1. Co<sub>2</sub>RhFe in P4/mmm, No. 123: r²SCAN volume per atom 12.2 Å3/atom
2. cubic CaTiO3 in Pm-3m: LDA volume per atom 11.0 Å3/atom; vs lab value: CaTiO3 (Pnma): volume = 11.17 Å³/atom (diffraction)
3. TlLiS in P4/nmm, No. 129: r2SCAN+rVV10 volume per atom 21.4 Å3/atom
4. Pd<sub>2</sub>LaCaAs<sub>2</sub> in P-3m1, No. 164: r²SCAN volume per atom 21.9 Å3/atom
5. Mn2NbGa in P4/mmm: r²SCAN volume per atom 15.2 Å3/atom
6. HfRuGe in P-6m2: HSE06 volume per atom 16.5 Å3/atom
7. ordered Ba<sub>0.2</sub>Sr<sub>0.8</sub>O in R-3m, No. 166: r2SCAN+rVV10 volume per atom 17.6 Å3/atom
8. Sr<sub>2</sub>Pd<sub>4</sub>As<sub>3</sub>Pb in P-4m2, No. 115, biaxially strained by -0.75% in the (110) plane: PBEsol volume per atom 20.5 Å3/atom
9. Co<sub>2</sub>As (dicobalt arsenide) in Amm2, No. 38: r²SCAN volume per atom 12.1 Å3/atom; vs lab value: Co2As (P-62m): volume = 12.40 Å³/atom (diffraction)
10. InGeF<sub>7</sub> in P-1, No. 2: r²SCAN volume per atom 12.4 Å3/atom
11. LuLaSe<sub>3</sub> in Pnma, No. 62: r²SCAN volume per atom 27.6 Å3/atom
12. InAuAgY<sub>3</sub> in I4/mmm, No. 139: HSE06 volume per atom 24.6 Å3/atom
13. InAu in P4/nmm, No. 129: OFR2 volume per atom 21.3 Å3/atom
14. Cr<sub>2</sub>VC<sub>2</sub> in Cmcm, No. 63: PBEsol volume per atom 8.9 Å3/atom; vs lab value: volume = 9.27 Å³/atom (diffraction)
15. MgV<sub>2</sub>Si<sub>4</sub>O<sub>11</sub>HF in P-1, No. 2: r2SCAN+U volume per atom 11.7 Å3/atom
16. ZrCu<sub>2</sub>Se<sub>2</sub>S in C2/m, No. 12: r²SCAN volume per atom 20.5 Å3/atom
17. K4Sr3CdBi4 in I-42m: r²SCAN volume per atom 42.9 Å3/atom
18. Pt<sub>4</sub>Ti<sub>3</sub> in I4/mmm, No. 139: HSE06 volume per atom 15.8 Å3/atom
19. Bi4Te0.75Se2.25 in R-3m, random alloy: r2SCAN+rVV10 volume per atom 31.8 Å3/atom
20. NiNbTi in Fddd, No. 70: r²SCAN volume per atom 15.1 Å3/atom
21. CoV<sub>6</sub>Si in Pm-3, No. 200: r²SCAN volume per atom 12.6 Å3/atom
22. HfTi2N4 in C2/c: r²SCAN volume per atom 11.5 Å3/atom
23. In3Sn3Sb2 in P-4m2: r²SCAN volume per atom 35.4 Å3/atom
24. LaYMg14 in P-6m2: r²SCAN volume per atom 24.9 Å3/atom